{"formula": "Fe2NbTe3", "sg": "P21/m", "xc": "r2SCAN+rVV10", "elastic constant (C11) [GPa]": 38.8, "elastic constant (C12) [GPa]": 14.2, "elastic constant (C13) [GPa]": 20.4, "elastic constant (C22) [GPa]": 78.5, "elastic constant (C23) [GPa]": 19.5, "elastic constant (C33) [GPa]": 80.8}
{"formula": "NaSH", "sg": "P21/m", "case": "(001) surface", "xc": "DFT (r2SCAN)", "surface energy [J/m²]": 0.14}
{"formula": "Y6ZnIn2", "sg": "P-62m", "xc": "DFT (r2SCAN)", "electrons per atom (filled shells, In 5p)": 2.6, "band centre from the Fermi level (filled shells, In 5p) [eV]": -1.51}
{"formula": "HfCoNiIn", "sg": "F-43m", "xc": "BEEF-vdW", "volume [Å³ per atom]": 15.6}
{"formula": "amorphous Ge29S22Sb12Se37", "xc": "r2SCAN+rVV10", "remark": "a learned potential made the glass", "harmonic heat capacity (100 K) [J/(g K)]": 0.226, "harmonic heat capacity (150 K) [J/(g K)]": 0.275, "harmonic heat capacity (200 K) [J/(g K)]": 0.301, "harmonic heat capacity (250 K) [J/(g K)]": 0.315, "harmonic heat capacity (300 K) [J/(g K)]": 0.324, "harmonic heat capacity (400 K) [J/(g K)]": 0.333}
{"formula": "AlB2-type CrB2", "sg": "P6/mmm", "case": "+1.5% biaxial strain in the (11-20) plane", "xc": "DFT-PBEsol", "volume [Å³ per atom]": 7.5, "observed": "unstrained CrB2 (P6/mmm): volume = 7.82 Å³/atom (diffraction)"}
{"formula": "In4BAs3Sb2", "sg": "Cm", "xc": "DFT-PBEsol", "bulk modulus [GPa]": 57}
{"formula": "ordered W0.25Mo0.75S2", "sg": "P-6m2", "xc": "r2SCAN+rVV10", "spontaneous polarisation [μC/cm²]": 0.0}
{"formula": "L12 titanium trialuminide", "sg": "Pm-3m", "xc": "BEEF-vdW", "lowest optical phonon at the zone centre (negative if imaginary) [cm⁻¹]": 260.1}
{"formula": "C14H14Cl2N2O4Zn", "sg": "C2/c", "xc": "hybrid DFT (HSE06)", "calculated least direct gap [eV]": 4.63, "calculated band gap with spin-orbit coupling [eV]": 4.07}
{"formula": "Bi24O33(AsO4)2", "sg": "P222", "xc": "hybrid DFT (HSE06)", "calculated band gap with spin-orbit coupling [eV]": 2.42}
{"formula": "YFeRuSi2", "sg": "I-4m2", "xc": "DFT (r2SCAN)", "field gradient Vzz (Y) [×10²¹ V/m²]": -4.66, "field gradient's asymmetry (Y)": 0.20, "field gradient Vzz (Fe) [×10²¹ V/m²]": -1.95, "field gradient's asymmetry (Fe)": 0.02, "field gradient Vzz (Ru) [×10²¹ V/m²]": 0.77, "field gradient's asymmetry (Ru)": 0.72}
{"formula": "Nb3Br7Cl", "sg": "P3m1", "xc": "r2SCAN+rVV10", "mean electron mass [electron masses]": 7.40}
{"formula": "CaBi3O7", "sg": "Pnma", "xc": "DFT (r2SCAN)", "density [g/cm³]": 7.60, "energy above competing phases [meV/atom]": 112, "cohesive energy [eV/atom]": 4.04, "states at Fermi level [per eV per atom]": 0.26}
{"formula": "CuC4N2H4Cl2", "sg": "C2/m", "xc": "r2SCAN+rVV10", "mean electron mass [electron masses]": 7.90}
{"formula": "HfZrMo3Cr", "sg": "R3m", "xc": "r2SCAN-L", "volume [Å³ per atom]": 17.4}
{"formula": "palladium metaarsenate", "sg": "P-31m", "xc": "DFT (r2SCAN)", "energy of formation [eV per atom]": -1.09}
{"formula": "lanthanum silver oxysulfide", "sg": "P4/nmm", "case": "free carriers (electrons)", "xc": "HSE06 with spin–orbit coupling", "highest power factor over relaxation time (300 K) [×10¹⁰ W/(m K² s)]": 2.4, "highest power factor over relaxation time (600 K) [×10¹⁰ W/(m K² s)]": 6.2, "highest power factor over relaxation time (900 K) [×10¹⁰ W/(m K² s)]": 10}
{"formula": "SrPdAg4", "sg": "P-6m2", "case": "-2% isotropic strain within the (10-10) plane", "xc": "DFT (r2SCAN)", "lowest optical phonon at the zone centre (negative if imaginary) [cm⁻¹]": 55.47}
{"formula": "MgGa6Al5", "sg": "C2/m", "xc": "DFT (r2SCAN)", "mean Bader basin volume (Mg) [Å³]": 6.0, "mean Bader basin volume (Ga) [Å³]": 19.6, "mean Bader basin volume (Al) [Å³]": 15.9}
{"formula": "MgPtSe2", "sg": "Immm", "xc": "r2SCAN+rVV10", "interband onset [eV]": 1.09, "sunlight absorbed by an opaque piece [%]": 67, "daylight through a 10 nm film [%]": 39, "width of hyperbolic range [eV]": 0.00, "mean interband ε2 from 800 to 2500 nm": 1.0}
{"formula": "Ho2TeS2", "sg": "P-3m1", "case": "(0001) slab", "xc": "DFT (r2SCAN)", "surface energy [J/m²]": 0.43}
{"formula": "ScHfCoRu", "sg": "P4mm", "xc": "DFT (r2SCAN)", "log moment slope with log volume": 2.41, "hydrostatic bulk modulus [GPa]": 148}
{"formula": "high-barium disilicate", "case": "(100) slab, outermost layer half a layer of O, subsurface half a layer of SiO, half a layer of SiO, half a layer of O and O", "xc": "DFT (r2SCAN)", "filled surface states above valence top [eV]": 1.17, "tensile surface stress averaged over directions [N/m]": -0.7}
{"formula": "La2In3Si2", "sg": "C2/m", "xc": "DFT (r2SCAN)", "elastic constant (C46) [GPa]": -0.5}
{"formula": "Bi4Cu3V2O14", "sg": "P-1", "xc": "r2SCAN shifted to the HSE06 gap", "refractive index at 589 nm (at 20° from c)": 2.16, "refractive index at 589 nm (at 30° from b)": 2.24, "refractive index at 589 nm (at 18° from a)": 2.32}
{"formula": "Y2NiRuZn", "sg": "Imm2", "xc": "DFT (r2SCAN)", "remark": "metallic, and in good metals electrons carry most of the heat", "bulk over shear modulus": 2.87, "longitudinal sound speed [km/s]": 4.59, "transverse sound speed [km/s]": 2.24, "mean sound speed [km/s]": 2.52, "Debye temperature [K]": 280, "minimum lattice thermal conductivity [W/(m K)]": 0.71}
{"formula": "Ir8Pt", "sg": "I4/mmm", "case": "(101) slab, film thickness 13.9 Å", "xc": "hybrid DFT (HSE06)", "work function [eV]": 5.26}
{"formula": "TlCeTe2", "sg": "R-3m", "xc": "r2SCAN+rVV10 shifted to the HSE06 gap", "refractive index at long wavelengths": 2.90, "electronic permittivity": 8.38, "refractive index at 589 nm": 3.31, "birefringence at long wavelengths": 0.007, "birefringence at 589 nm": 0.059, "onset of direct absorption at 1 per μm [eV]": 1.85}
{"formula": "ordered Al0.75Ga0.25O", "sg": "C2", "case": "-2% isotropic strain within the (001) plane", "xc": "HSE12", "calculated band gap [eV]": 3.42}
{"formula": "MnH2P2O7", "sg": "C2/c", "xc": "r2SCAN+U", "electron density of states mass [m_e]": 0.50, "effective density of conduction states at 300 K [per cm³]": 8.9e+18, "distance to the next conduction band of its spin [eV]": 0.58, "hole mass [m_e]": 6.8, "hole density of states mass [m_e]": 16, "effective density of valence states at 300 K [per cm³]": 1.5e+21}
{"formula": "LiTiPb2O6", "sg": "R3", "case": "ε_[1-100] = +3%, uniaxial", "xc": "hybrid DFT (HSE06)", "calculated band gap [eV]": 0.00}